Computed values

formula  symmetry  system  experimental value  theory  remark  result
tetragonal CoPt5Zn4  P4/mmm, tetragonal  -  -  r2SCAN+rVV10  -  maximum local spin moment 2.231 μB
Co20Al3B6  Fm-3m  -  ordered moment 0.6 μB (for Co, thermomagnetic measurement)  HSE06  -  maximum local spin moment 1.722 μB
monoclinic VPt3S4Se4  Pm, monoclinic  -  -  r²SCAN  -  maximum local spin moment 1.230 μB
LiFeF6  R-3  +1.8% shear strain between [0001] and [11-20]  -  HSE06  -  maximum local spin moment 2.595 μB; strain-induced change in total energy 0.198 meV/atom; stress in shear 0.287 GPa
CrCl3  Pm-3m  on the lattice of MoCl3  unstrained CrCl3 (hexagonal): ordered moment 2.7 μB (for Cr, neutron diffraction)  LAK  -  maximum local spin moment 2.893 μB
trigonal BaCuO6I  P312, trigonal  -  -  PBEsol+U  -  maximum local spin moment 0.884 μB
tetragonal Li2BaCrO4  I-42m, tetragonal  90° spiral magnetic order  -  PBEsol+U  -  maximum local spin moment 1.537 μB; magnetic energy difference ΔE vs. the FM-start calculation -0.014 meV per Cr atom
tetragonal Mg4ZrTaFe2Rh8  I4/mmm, tetragonal  -  -  OFR2  -  maximum local spin moment 3.297 μB
orthorhombic MnBAsO  Pmc2_1, orthorhombic  -  -  rMS-RPBEl  -  maximum local spin moment 3.762 μB
rhombohedral BaOsF6  R-3, rhombohedral  -  -  r²SCAN  -  maximum local spin moment 1.214 μB
monoclinic Fe2Se3O12  P2_1/c, monoclinic  -  -  PBEsol  not the ground state  maximum local spin moment 3.885 μB
trigonal InMnVF6  P312, trigonal  -  -  LDA  -  maximum local spin moment 4.392 μB
Ba3P2O8  R-3m  Sc substituting for Ba (6-fold site), 8.33% Sc  -  r2SCAN+D3(BJ)-ATM  doubtful: the cells may differ in a second way, such as a distortion that only some of them made, so their differences needn't come from the stated change  maximum local spin moment 0.738 μB
rhombohedral CoSnO3  R-3, rhombohedral  -  -  r2SCAN+rVV10  -  maximum local spin moment 2.632 μB
trigonal W2MoVTe8  P3m1, trigonal  (0001) in-plane biaxial strain of -1.5%  -  HSE06  -  maximum local spin moment 1.394 μB
orthorhombic CaCePd2As2  Pmma, orthorhombic  -1.6% [001] uniaxial strain  -  PBEsol  -  maximum local spin moment 0.254 μB; strain-induced change in total energy 1.990 meV/atom; σ (uniaxial, tension positive) -1.863 GPa; DOS within ~0.4 eV of EF 2.112 states/eV per atom; near-EF spin polarization 15.16 %
cubic CoPt7  Fm-3m, cubic  -  -  PBEsol+SOC  -  maximum local spin moment 2.036 μB; largest orbital moment magnitude on any atom 0.055 μB
trigonal BaInVF6  P3m1, trigonal  -  -  r²SCAN  -  maximum local spin moment 1.635 μB
zircon GdVO4  -  -  -  PBEsol  -  maximum local spin moment 6.811 μB
monoclinic KMnF4  P2_1/c, monoclinic  (0 1 0) surface plane, film thickness 7.7 Å  -  PBEsol+U  -  maximum local spin moment 3.747 μB
rhombohedral BiFeO3  R3c, rhombohedral  -  ordered moment 3.75 μB (R3c, for Fe)  PBEsol+U  -  maximum local spin moment 4.268 μB
Li5RuO4  C2/m  -  -  HSE12s  -  maximum local spin moment 2.440 μB
rhombohedral InAlO2  R-3m, rhombohedral  neutral V_In defect, 28 atoms/cell  -  AK13  -  maximum local spin moment 0.056 μB
orthorhombic BaY2NiO5  Immm, orthorhombic  (1 0 0) surface plane, film thickness 3.7 Å  -  r²SCAN  not the ground state  maximum local spin moment 1.601 μB
tetragonal MgMnSe2  P-4m2, tetragonal  6 GPa  -  WC  -  maximum local spin moment 4.118 μB; MCA energy (positive for easy-axis anisotropy) 0.039 meV/atom; magnetocrystalline anisotropy energy per unit volume (positive values favor an easy axis) 0.269 MJ/m³; M_orb for the most magnetic atomic species 0.015 μB
Na4AuCoO5  Cmcm  -  -  r²SCAN  -  maximum local spin moment 2.805 μB
rhombohedral La2FeAlO6  R-3, rhombohedral  -  -  BEEF-vdW  not the ground state  maximum local spin moment 3.973 μB
cubic CeAu2Al  Fm-3m, cubic  -  -  PBEsol+SOC  -  maximum local spin moment 0.322 μB; largest orbital moment magnitude on any atom 0.250 μB